DFT results

monoclinic ordered Sn₀.₁₂₅Si₀.₈₇₅C in Pm, No. 6, biaxially strained by +1.5% in the (001) plane by GGA-PBEsol → hole eff. mass (directional harmonic avg.) 0.657 m0
Sb₂Te₃, ultrathin sheet, bilayer, 0° twist, Te atop Te by r²SCAN → E_vac − E_CBM 4.06 eV
rhombohedral Li₂HfCl₆ (lithium hafnium chloride) in R3̄, No. 148 by r²SCAN+D4 → cell volume per atom 22.7 Å³ per atom
cubic MgMn₃N (magnesium manganese nitride) in Pm3̄m, No. 221 by r²SCAN → density 5.20 g/cc, E_coh 3.52 eV per atom, DOS(EF) 0.575 per eV per atom
zinc-blende GaSb, 3 GPa by MS2 → cell volume per atom 27.1 Å³ per atom
β-NaN₃, 10 GPa by GGA-PBEsol → softest optical mode frequency at q = 0 (negative if unstable) 156.7 cm⁻¹
trigonal Mg₃P₂ (magnesium phosphide) in P3̄m1, No. 164 by GGA-PBEsol (remark: without LO-TO splitting) → highest Γ-point phonon frequency 339 cm⁻¹
hexagonal LiI (lithium iodide) in P6₃/mmc, No. 194 by HSE → calculated minimum direct energy gap 5.39 eV; vs expt.: LiI (Fm-3m): band gap 5.9 eV
La2Rh2In in P4/mbm by r²SCAN → calculated band gap 0.00 eV
orthorhombic LiNiTiO₄ (lithium nickel titanium oxide) in Imma, No. 74 by r²SCAN+U → ΔHf -2.26 eV per atom
K3AuO in Pm-3m, at 1.5 GPa by GGA-PBEsol → softest optical mode frequency at q = 0 (negative if unstable) 54.22 cm⁻¹
AlBN2 in R3m, -0.8% biaxial strain in the (0001) plane by HSE06@PBE → calculated band gap 4.40 eV
Li2O in Fm-3m, -1% biaxial strain in the (001) plane by GGA-PBEsol → density 2.101 g/cc, mean nearest-neighbor separation 1.972 Å, shortest Li nearest-neighbour distance 1.972 Å, longest Li bond length in the first coordination shell 1.972 Å, (001) out-of-plane strain 0.179 %; vs expt.: unstrained Li2O (Fm-3m): density 2 g/cm³ (293 K)
cubic Ru₂P (ruthenium phosphide) in Fm3̄m, No. 225 by GGA-PBE (remark: without LO-TO splitting) → highest Γ-point phonon frequency 353 cm⁻¹
triclinic ordered W₀.₅Mo₀.₅O₃ in P1̄, No. 2 by r²SCAN+U → K0 38 GPa
cubic HfNiGe (hafnium nickel germanide) in F4̄3m, No. 216, lattice parameters set to TiNiGe values by GGA-PBE → max. atomic spin moment ms 0.000 μ_B
GaAlP2 in P-4m2 by GGA-PBEsol → softest optical mode frequency at q = 0 (negative if unstable) 117.7 cm⁻¹, ε∞ (isotropic average) 9.498, directionally averaged long-wavelength refractive index 3.082
FeO3 in Pm-3m by r²SCAN+U → largest atomic magnetic moment 2.90 μ_B, net magnetization 1.26 T, unsigned degree of spin polarisation at EF 77 %, energy of the lowest non-ferromagnetic order relative to the ferromagnetic state 225 meV per magnetic atom
rhombohedral MgCN₂ in R3̄m, No. 166 by r²SCANh → ΔHf -0.75 eV per atom; vs expt.: formation enthalpy -61 kcal/mol (298 K)
tetragonal Ti-Cd compound Ti₂Cd in I4/mmm, No. 139 by PET-OMAD-S (machine-learned potential) → single-crystal elastic constant C11 185.6 GPa, single-crystal elastic constant C12 36.40 GPa, single-crystal elastic constant C13 60.58 GPa, single-crystal elastic constant C33 156.3 GPa, single-crystal elastic constant C44 64.36 GPa
monoclinic MnAlSiN₃ in Cc, No. 9 by r²SCAN → density 3.95 g/cc, E_hull (compound itself excluded from the hull) 15 meV/atom, E_coh 5.53 eV per atom
monoclinic PtRuP₂S₂ in P2₁, No. 4 by GGA-PBE → total magnetic moment per atom 0.00 Bohr magnetons per atom
monoclinic NiMn₂F₆ (nickel manganese fluoride) in P2, No. 3 by r²SCAN+U → largest atomic magnetic moment 4.28 μ_B, net magnetization 0.53 T, energy of the lowest non-ferromagnetic order relative to the ferromagnetic state -27.3 meV per magnetic atom
orthorhombic Ni₃GeAs₅ in Pmn2₁, No. 31, pH: 7 by a Pourbaix diagram (r²SCAN, with tabulated energies of ions and oxides) → ΔG_pbx (pH 7, 0 V) 0.06 eV per atom, atomic fraction lost to dissolution or gas evolution at pH 7 and 0 V (excluding O and H) 11 %, volume of oxygen-bearing solid decomposition products relative to the original volume at 0 V and pH 7 0.0
ZnBe2N2 in P63mc by GGA-PBEsol → density 4.55 g/cc
gamma-Na₂BeF₄ by Boltzmann equation in r²SCAN → off-diagonal share of the lattice thermal conductivity at 300 K from r2SCAN Boltzmann transport 20 %, BTE-calculated mean phonon thermal conductivity κph at 300 K using the r²SCAN functional 2.56 W/mK, lattice thermal conductivity anisotropy κ_max/κ_min at 300 K (r2SCAN) 1.7, r2SCAN phonon thermal conductivity κph in the direction of poorest heat conduction at 300 K 1.84 W/mK, mode-averaged phonon linewidth normalized by frequency at 300 K with the r2SCAN meta-GGA 4.2 %
monoclinic Bi₃TeSe₂F₃ in Cm, No. 8 by HSE → calculated band gap 1.65 eV
monoclinic Cs₂TeO₄ in C2/m, No. 12 by r²SCAN → cell volume per atom 23.9 Å³ per atom
orthorhombic ordered LuSBr₀.₅Cl₀.₅ in Pmm2, No. 25 by r²SCAN+D4 → cell volume per atom 26.8 Å³ per atom
tetradymite-type Sb₂SeTe₂, ultrathin sheet, 1-layer-thick film by r²SCAN+D4 → cleaving energy 0.26 J m-2
ZB GaAs, 0.5 GPa by GGA-PBEsol (remark: without LO-TO splitting) → highest Γ-point phonon frequency 265 cm⁻¹; vs expt.: GaAs (F-43m) at ambient pressure: highest zone-centre phonon 268.2 cm⁻¹ (far-infrared ellipsometry)
tetragonal Ta-Ru-Rh-Ti compound TaRuRhTi in P4mm, No. 99 by PET-OMat-S (machine-learned potential) → single-crystal elastic constant C44 67.53 GPa, Poisson's ratio (Hill) 0.352, polycrystalline longitudinal elastic wave velocity vl 5.146 km s⁻¹, transverse wave speed cT in a polycrystalline solid 2.461 km s⁻¹, θD^el 331.2 K